Computed values

At the r2SCAN level, Zr3Cu2In in #123 shows a volume of 18.9 Å³ per atom.
At the r2SCAN level, TaO2 in #14 shows a volume of 11.7 Å³ per atom. Experimentally, TaO2 (I41/a) has a volume of 11.31 Å³/atom (diffraction).
According to r2SCAN+U, Rb3Cu2F6 in #139 has a volume of 16.8 Å³ per atom.
According to SevenNet-0 (machine-learned potential), Ca4La3YZn4 in #8 has a volume of 29.9 Å³ per atom.
According to r2SCAN+U+rVV10, KPb2TiBr8 in #2 has a volume of 31.2 Å³ per atom.
According to HISS, W3Au in #223 (-1.6% uniaxial strain along [111]) has a volume of 15.8 Å³ per atom.
According to r2SCAN0, Rb3ReO5 in #13 has a volume of 21.6 Å³ per atom.
At the r2SCAN+U level, Cu2NiO4 in Fdd2 shows a volume of 10.2 Å³ per atom.